Calculated properties

TiAl<sub>2</sub>O<sub>5</sub> [Cmc2<sub>1</sub>, #36]; r2SCAN; bulk over shear modulus 2.06; longitudinal sound speed 9.68 km/s; transverse sound speed 5.25 km/s; mean sound speed 5.86 km/s; Debye temperature 805 K; minimum lattice thermal conductivity 2.4 W/(m K)
Mg2HgZnSe4 [I-42m], Al on Mg's site; HSE06; transition level above valence band (+1/0) 2.11 eV; transition level below conduction band (+1/0) 0.02 eV
ordered GaP<sub>0.2</sub>As<sub>0.8</sub> [I-4m2, #119], -0.8% biaxial strain in the (001) plane; PET-MAD-S 1.6 (machine-learned potential); energy relative to the unstrained cell 0.983 meV/atom; mean in-plane stress, positive in tension -0.890 GPa
rhombohedral Sb [R-3m, #166]; r2SCAN-L; volume 32 Å³ per atom [measured: volume = 30.21 Å³/atom (299 K, diffraction)]
Pb<sub>3</sub>Mg<sub>5</sub>K<sub>2</sub> [I4/mmm, #139]; r2SCAN; resistivity times mean free path along worst axis 598 ×10⁻¹⁶ Ω m²
Ir<sub>3</sub>CoSr<sub>4</sub>O<sub>12</sub> [P-1, #2]; r2SCAN; volume 12 Å³ per atom
Au<sub>4</sub>Ca<sub>3</sub>Ge<sub>4</sub> [Immm, #71]; r2SCAN; volume 22 Å³ per atom
NbTi<sub>3</sub>N<sub>4</sub> [P6<sub>3</sub>/mmc, #194]; r2SCAN; density 6.21 g/cm³; energy above competing phases 9 meV/atom; cohesive energy 6.73 eV/atom; states at Fermi level 0.49 per eV per atom
CrAgLi<sub>4</sub>Cl<sub>8</sub> [Cmmm, #65]; r2SCAN+U shifted to the HSE06 gap; refractive index at 589 nm (along a) 1.84; refractive index at 589 nm (along b) 1.85; refractive index at 589 nm (along c) 1.87
ZnPd<sub>12</sub>Ti<sub>3</sub> [P4/mmm, #123]; r2SCAN; mean Bader charge (Ti) 1.59 e; mean Bader charge (Pd) -0.44 e; mean Bader charge (Zn) 0.52 e
AlN, chromium interstitial (Cr<sub>i</sub>); r2SCAN with HSE06 band edges; zero phonon line (hole capture at charge +1) 2.91 eV; mean phonon energy (hole capture at charge +1) 88 meV; emission peak if radiative (hole capture at charge +1) 2.17 eV
C<sub>7</sub>H<sub>5</sub>BrO<sub>2</sub> [C2/c, #15]; r2SCAN+rVV10; electrons per atom (filled shells, C 2p) 2.7; band centre from the valence band top (filled shells, C 2p) -4.69 eV; electrons per atom (filled shells, H 1s) 0.6; band centre from the valence band top (filled shells, H 1s) -5.85 eV; electrons per atom (filled shells, O 2p) 4.7; band centre from the valence band top (filled shells, O 2p) -4.24 eV
HfCdTeO<sub>6</sub> [P-31c, #163]; r2SCAN; electrons per atom (filled shells, Te 5p) 1.2; band centre from the valence band top (filled shells, Te 5p) -5.06 eV; electrons per atom (filled shells, O 2p) 5.0; band centre from the valence band top (filled shells, O 2p) -2.16 eV
ordered Mg<sub>0.5</sub>Cd<sub>0.5</sub>Te [Pm, #6]; r2SCAN+rVV10; energy above hull 71 meV/atom; cohesive energy 2.74 eV/atom; density 4.76 g/cm³; formation energy with spin-orbit coupling -0.694 eV/atom
In<sub>3</sub>CuPd<sub>2</sub>La<sub>3</sub> [P-62m, #189]; r2SCAN; electrons per atom (filled shells, Cu 3d) 9.7; band centre from the Fermi level (filled shells, Cu 3d) -3.09 eV; electrons per atom (filled shells, In 5s) 1.2; band centre from the Fermi level (filled shells, In 5s) -5.45 eV; electrons per atom (filled shells, In 5p) 2.2; band centre from the Fermi level (filled shells, In 5p) -2.07 eV
WAl<sub>2</sub>O<sub>6</sub> [P4<sub>2</sub>/mnm, #136]; r2SCAN; calculated band gap 2.0 eV